compound  symmetry  case  observed  method  remark  static k value
Ca₂MgS₃  Cc, #9  same cell size and shape as Ca₂MgSe₃  -  DFT (r2SCAN)  -  7.3
ordered Hf₀.₅Ti₀.₅O₂  P2/c, #13  -  Hf0.5Ti0.5O2 (Pbcn): static permittivity 33.3 (ceramic, quenched (high) form)  DFT (r2SCAN)  -  36.1
In₂S₃  Cm, #8  -  In2S3 (β, I41/amd): static permittivity 13.5 (300 K, n-type)  r²SCAN and r²SCAN+rVV10  -  37.6
Sc₂SiO₄(CO₃)  P1̄, #2  -  -  DFT (r2SCAN)  -  12.9
InSnO₃  P3̄1m, #162  -  -  DFT (PBEsol)  doubtful  12.1
MgMnTeO6  P312  -  -  r²SCAN+U and HSE06  -  11.1
CuGaSeS  Cc, #9  -  -  DFT (r2SCAN)  -  10.8
BiAlO₃  Pcca, #54  -  BiAlO3 (rhombohedral, R3c): static permittivity 94.2 (ceramic, 298 K)  DFT (r2SCAN)  -  25.4
Ba2GeSe4  Ama2  -  -  DFT (PBEsol)  -  12.1
Rb₃P₆N₁₁  P4₁32, #213  -  -  DFT (r2SCAN)  -  7.7
BaAuO2  C2/m  -  -  DFT (PBEsol)  -  17.2
C₁₂H₆Li₂O₄  P2₁/c, #14  -  -  r²SCAN and r²SCAN+rVV10  -  4.4
ordered SrSe₀.₂S₀.₈  C2/m, #12  -  -  r²SCAN and r²SCAN+rVV10  -  10.2
Ba₂CaWO₆  C2/m, #12  uniaxial [001] strain of +1%  -  DFT (PBEsol)  -  27.8
Sr₃Nd₄O₉  Cc, #9  -  -  r²SCAN0  -  20.7
LaTaO4  Cmc21  -3.6% biaxial strain in the (010) plane, other dimensions held  unstrained LaTaO4 (monoclinic P21/c): static permittivity 21.2 (ceramic, 300 K, infrared reflectivity fit)  DFT (r2SCAN)  -  33.3
CO₂  C2, #5  under biaxial strain of -3% in the (001) plane  unstrained CO2 (Pa-3): static permittivity 2.12 (polycrystal, 96% dense, time-domain reflectometry)  DFT (PBEsol)  -  5.4
Nb2Se9  C2/c  -  -  r²SCAN and r²SCAN+rVV10  -  12.4
orthorhombic PbBr₂  -  -  static permittivity 30 (C23, at 0.5 to 1 MHz)  r²SCAN and r²SCAN+rVV10  -  31.7